Formula; Symmetry; System; Theory; Atomic volume [Å3/atom]; experimental value
tetragonal KMnTe₂; #119; -; r²SCAN+rVV10; 33; -
half-Heusler LiZnAs; -; -; PET-OMat-S (machine-learned potential); 18; -
Cs4RbMnS4; I222; -; DFT-PBE; 40; -
zinc-blende AlSb; -; -; DFT (LDA); 28; volume 28.86 Å³/atom (diffraction)
orthorhombic RbCu₂I₃; #63; -; HSEsol; 33; -
rhombohedral ThCo; #166; -; DFT-r2SCAN; 23; ThCo (Cmcm): volume 21.16 Å³/atom (diffraction)
diamond-cubic Ge; -; 6 GPa; DFT-PBEsol; 21; Ge (Fd-3m) at ambient pressure: volume 22.64 Å³/atom (298 K, diffraction)
α-alane (AlH₃); -; 1.5 GPa; DFT-PBEsol; 8; AlH3 (Pnnm) at ambient pressure: volume 9.52 Å³/atom (293 K, diffraction)
monoclinic PtHf₂N₂Br₄; #12; -; r²SCAN+rVV10; 23; -
InYNAs; P3m1; -; DFT-r2SCAN; 23; -
Sr3CoN3; P63/m; -; DFT-r2SCAN; 19; -
2H graphite (C); -; uniaxial strain ε = -4.5% along [112̄0]; r²SCAN+rVV10; 8; unstrained C (P63/mmc): volume 8.82 Å³/atom (diffraction)
hexagonal CaNi₄Cu; #187; -; DFT-PBEsol; 13; -
B2 RuAl; #221; -; RPBE; 14; volume 13.39 Å³/atom (diffraction)
HfZr2C3; I4/mmm; -; DFT-PBEsol; 13; -
VW3N4; P-6m2; -; DFT-r2SCAN; 10; -
rhombohedral Na₅PdSb₂; #166; -; DFT-r2SCAN; 26; -
tetragonal HfTaTi₂N₄; #119; -; PET-MAD-S 1.6 (machine-learned potential); 10; -
BaB2O4; Pbcn; -; r²SCAN+rVV10; 14; BaB2O4 (R3c): volume 13.66 Å³/atom (163 K, diffraction)
cubic CdF₂; -; uniaxial strain ε = -3% along [001]; DFT-PBE; 14; unstrained CdF2 (Fm-3m): volume 13.03 Å³/atom (diffraction)
tetragonal TiAgAl₂; #123; -; DFT-PBEsol; 16; -
hexagonal KNi₂In₉; #191; -; DFT-r2SCAN; 24; volume 23.64 Å³/atom (293 K, diffraction)
SiS2; P6222; -; DFT-r2SCAN; 26; SiS2 (I-42d): volume 21.34 Å³/atom (diffraction)
trigonal Ni₂ZnGe₂; #164; -; DFT-r2SCAN; 14; -